Q: What does r²SCAN+D3(BJ)-ATM give for InGa2AlO6 in R-3?
A: The static k value is 13.0.

Task: estimate the r²SCAN+U and HSE06 result for SrCaMnGaO5 in C2.
Answer: static k value 13.6

Task: estimate the r²SCAN+U, with HSE06's ε∞ result for As₂Fe₃Li₅O₁₀ in P1, No. 1.
Answer: static k value 16.3

Q: What does DFT (r2SCAN) give for BaCaOTe in P6₃mc, No. 186?
A: The static k value is 11.5.

Task: estimate the r²SCAN+U and HSE06 result for Lu2Co(SO4)2(TeO3)2 in P-1.
Answer: static k value 8.2

Q: What does DFT (r2SCAN) give for AgPS₄Zn in Pna2₁, No. 33?
A: The static k value is 8.6.

Task: estimate the r²SCAN and r²SCAN+rVV10 result for ordered Mg₀.₅Zn₀.₅Se in R3m, No. 160.
Answer: static k value 8.1

Q: What does DFT (PBEsol) give for AuClRb₂ in R3̄m, No. 166?
A: The static k value is 6.0.

Task: estimate the r²SCAN+D3(BJ)-ATM result for BiK₃O₉Ta₂ in P3̄m1, No. 164.
Answer: static k value 42.2

Q: What does DFT (r2SCAN) give for AlB₂GaInN₅ in Cm, No. 8 ((001)-plane biaxial strain: -0.8%)?
A: The static k value is 15.0.

Task: estimate the DFT (PBEsol) result for CsNa2RhCl6 in R-3 (at 2 GPa).
Answer: static k value 4.7

Task: estimate the DFT (PBEsol) result for Cd₄Mg₂S₃SeTe₂ in P1, No. 1 (remark: doubtful).
Answer: static k value 9.6

Task: estimate the DFT (r2SCAN) result for Mg₂O₇V₂ in C2/m, No. 12.
Answer: static k value 40.5
In the lab, Mg2O7V2 (P-1) shows a static permittivity of 10.5 (polycrystal, microwave dielectric measurement).

Task: estimate the r²SCAN+D3(BJ) result for InK₂LuO₄ in P2/m, No. 10.
Answer: static k value 11.4

Q: What does AM05 give for CaO?
A: The static k value is 16.7.
Measurements on it find a static permittivity of 11.8 (283 K, dielectric measurement at 2 MHz).

Q: What does r²SCAN and r²SCAN+rVV10 give for Al₃Ba₃P₅ in R3̄c, No. 167?
A: The static k value is 15.5.

Q: What does DFT (PBEsol) give for AuH₂Na in R3̄m, No. 166?
A: The static k value is 8.8.

Task: estimate the DFT (r2SCAN) result for La3GaOS5 in Pnma.
Answer: static k value 19.1

Q: What does r²SCAN and r²SCAN+rVV10 give for Ba₄In₂S₅Se₂ in P4/mbm, No. 127?
A: The static k value is 12.7.

Q: What does DFT (PBEsol) give for F₆PdSr in R3̄m, No. 166?
A: The static k value is 12.3.

Q: What does DFT (r2SCAN) give for HgSc₂SeTe₃ in P1, No. 1?
A: The static k value is 14.2.

Q: What does r²SCAN and r²SCAN+rVV10 give for CdHK₂S₄Sb in P1̄, No. 2?
A: The static k value is 8.0.

Q: What does r²SCAN+U and HSE06 give for FeMg₁₀O₁₁ in P1̄, No. 2?
A: The static k value is 10.2.

Q: What does DFT (r2SCAN) give for SrZrGeO5 in C2/c?
A: The static k value is 18.5.